DFT results

formula & space group & system & method & remark & result & experiment \\
\hline
scandium cobalt carbide (ScCoC$_{2}$) & #38 & - & DFT (r2SCAN) & - & lowest q = 0 optical phonon frequency ν$_{opt}$ (minus sign if imaginary) 217.5 cm⁻¹; average linear thermal expansion coefficient at 300 K 7.411 10⁻⁶/K; heat-capacity-weighted average of the mode Grüneisen parameters at 300 K 1.353; heat capacity C$_{p}$ at 300 K 73.36 J/(mol K); 298.15 K entropy 68.36 J/(mol K) & - \\
palladium rhodium selenide (Pd$_{2}$RhSe$_{4}$) & #2 & - & DFT (r2SCAN) & - & ΔE$_{hull}$ 81 meV atom⁻¹; E$_{coh}$ per atom 3.76 eV atom⁻¹; density of states at the Fermi level 0.50 per eV per atom; bare electronic specific heat coefficient γ 8.19 mJ/(mol K²); ρ$_{calc}$ 7.70 g/cm^3 & - \\
ScPt$_{5}$Al$_{2}$ intermetallic & #139 & - & DFT (r2SCAN) & - & ΔE$_{hull}$ 0.0 meV atom⁻¹; E$_{coh}$ per atom 6.10 eV atom⁻¹; density of states at the Fermi level 0.18 per eV per atom; bare electronic specific heat coefficient γ 3.28 mJ/(mol K²); ρ$_{calc}$ 14.81 g/cm^3; formation energy with SOC -1.106 eV atom⁻¹ & - \\
Fe$_{2}$Co$_{3}$ intermetallic & - & slab model of the (0001) surface, approximately 10 Å thick, {111} in cubic notation, with nickel replacing the outermost iron & PBEsol+DMFT & - & Sommerfeld parameter γ 55.75 mJ/(mol K²) & - \\
barium orthovanadate (Ba$_{3}$V$_{2}$O$_{8}$) & #166 & - & DFT (r2SCAN) & - & lattice vibrational entropy at 50 K 42 J/(mol K); lattice vibrational entropy at 100 K 117 J/(mol K); lattice vibrational entropy at 200 K 243 J/(mol K); lattice vibrational entropy at 298 K 337 J/(mol K); lattice vibrational entropy at 600 K 533 J/(mol K); lattice vibrational entropy at 1000 K 690 J/(mol K) & - \\
B$_2$Ir$_2$Tb & Fddd, no. 70 & - & DFT (r2SCAN) & 4f levels left out & ΔE$_{hull}$ 0.0 meV atom⁻¹; density of states at the Fermi level 0.41 per eV per atom; bare electronic specific heat coefficient γ 4.85 mJ/(mol K²); ρ$_{calc}$ 12.88 g/cm^3; formation energy with SOC -0.838 eV atom⁻¹ & - \\
Ag2CdO4 & I41/a & - & DFT (r2SCAN) & - & C$_{V}$ at 50 K 28.7 J/(mol K); C$_{V}$ at 100 K 65.8 J/(mol K); C$_{V}$ at 200 K 114.1 J/(mol K); C$_{V}$ at 298 K 139.3 J/(mol K); C$_{V}$ at 600 K 163.8 J/(mol K); C$_{V}$ at 1000 K 170.8 J/(mol K) & - \\
FeAlGe & Fddd & - & r²SCAN+DMFT at 600 K with a fixed double counting & - & magnetic-ion share of the DMFT DOS at the gap edge where that share is smaller (0 if gapless or if a wide band sets the gap) 0.00 %; electronic heat capacity coefficient by DMFT 23.4 mJ/(mol K²) & - \\
Ti$_{6}$P$_{2}$O & #12 & - & DFT (r2SCAN) & - & ΔE$_{hull}$ 17 meV atom⁻¹; E$_{coh}$ per atom 5.61 eV atom⁻¹; density of states at the Fermi level 0.57 per eV per atom; bare electronic specific heat coefficient γ 12.06 mJ/(mol K²); ρ$_{calc}$ 4.89 g/cm^3 & - \\
scheelite-type calcium molybdate (CaMoO4) & - & - & r²SCAN, harmonic & - & ratio of upper to lower edge energy of the lowest-energy phonon gap with the r2SCAN meta-GGA (taken as 1 if gapless) 1.74; zero-point energy (ZPE) calculated with r2SCAN 70.0 meV atom⁻¹; S$_{vib}$(298 K, r2SCAN) 120.6 J/(mol K) & standard entropy 122.6 J/(mol K) (298.15 K, evaluated compilation) \\
calcium gold phosphide (Ca$_{2}$AuP$_{2}$) & #12 & - & DFT (r2SCAN) & - & ΔE$_{hull}$ 85 meV atom⁻¹; E$_{coh}$ per atom 3.91 eV atom⁻¹; density of states at the Fermi level 0.08 per eV per atom; bare electronic specific heat coefficient γ 0.95 mJ/(mol K²); ρ$_{calc}$ 5.16 g/cm^3; formation energy with SOC -1.047 eV atom⁻¹ & - \\
Zn2Sc2O5 & Pc & - & PET-MAD, harmonic, on a structure that the potential relaxed and DFT didn't & - & first phononic band gap edge ratio from a machine-learned interatomic potential (upper/lower, 1 when there is no gap) 1; ZPE (MLIP) 64.1 meV atom⁻¹; harmonic lattice entropy at 298 K from ML force field phonons 170.1 J/(mol K) & - \\